chalcopyrite CdGeAs2 (#122) / r2SCAN / E_f -0.15 eV atom⁻¹; vs lab value: formation enthalpy -64.8 kJ/mol
NiCaGe (#14) / r2SCAN / E_f -0.59 eV atom⁻¹
Ir12Sc2B7 (#174) / r2SCAN / E_f -0.45 eV atom⁻¹
AlCd2O4 (#139) / r2SCAN / E_f -1.69 eV atom⁻¹
Sc5La5Si6 (#38) / r2SCAN / E_f -0.65 eV atom⁻¹
VAgBr4 (#15) / r2SCAN+U+rVV10 / E_f -0.80 eV atom⁻¹
UKSe3 (#62) / r2SCAN+rVV10 / E_f -1.40 eV atom⁻¹
CdSiP2 chalcopyrite / PET-OMAD-S (machine-learned potential) / E_f -0.21 eV atom⁻¹; vs lab value: formation enthalpy -108.8 kJ/mol
Heusler GaTiCo2 / PBE / E_f -0.52 eV atom⁻¹; vs lab value: formation enthalpy -0.5617 eV/atom (powder, 298 K, high-temperature direct synthesis calorimetry)
columbite Nb2CaO6 / BLYP / E_f -3.04 eV atom⁻¹; vs lab value: formation enthalpy -2664 kJ/mol, or -3.068 eV/atom (powder, 298.15 K)
CrP4 (#15) / r2SCAN / E_f -0.32 eV atom⁻¹
Nd5As2O10Cl (#12) / r2SCAN / E_f -3.05 eV atom⁻¹
Zn2Fe8Nb2Sc3 (#82) / r2SCAN / E_f -0.08 eV atom⁻¹
Li8AsCl5 (C2/m) / r2SCAN+rVV10 / E_f -1.67 eV atom⁻¹
ordered Ge0.625Si0.375 (#115) / MS2 (remark: doubtful: it includes the strain energy of another functional's geometry) / E_f 0.02 eV atom⁻¹
Mg5BaSb4 (#164) / r2SCAN+rVV10 / E_f -0.71 eV atom⁻¹
La3PSe2 (#164) / r2SCAN+rVV10 / E_f -2.17 eV atom⁻¹
Cd31PoSe24S8 (Cm) / HSEsol / E_f -0.69 eV atom⁻¹
K3Ta3O12B2 (#189) / r2SCAN / E_f -2.87 eV atom⁻¹
Pt2LuSi2 (#139) / r2SCAN / E_f -1.02 eV atom⁻¹
PdZn2O4 (#65) / HSE06 / E_f -0.96 eV atom⁻¹
Pd4LaCaGe2 (#187) / r2SCAN / E_f -0.76 eV atom⁻¹
MgGeAs2 (#122) / r2SCAN / E_f -0.37 eV atom⁻¹
InPtFeO5 (#2) / r2SCAN+U / E_f -1.32 eV atom⁻¹
TiZrSe (#129) / r2SCAN / E_f -0.97 eV atom⁻¹
HfZr2NbN4 (I4/mmm) / TM (remark: doubtful: it includes the strain energy of another functional's geometry) / E_f -1.69 eV atom⁻¹
Cu5Ir3 (#99) / BLYP (remark: doubtful: it includes the strain energy of another functional's geometry) / E_f 0.17 eV atom⁻¹
CoSn (P63/mmc) / r2SCAN / E_f 0.09 eV atom⁻¹; vs lab value: CoSn (P6/mmm): formation enthalpy -7 kcal/mol (298 K)
2H-VTe2 (P63/mmc) / r2SCAN+rVV10 / E_f -0.41 eV atom⁻¹
TaNbN2 (Imm2) / PBEsol / E_f -1.37 eV atom⁻¹
TlCl3 (#12) / r2SCAN+rVV10 / E_f -0.94 eV atom⁻¹; vs lab value: formation enthalpy -315 kJ/mol, or -0.816 eV/atom (monoclinic, 298 K)
VPtKO4 (#136) / r2SCAN+rVV10 / E_f -1.82 eV atom⁻¹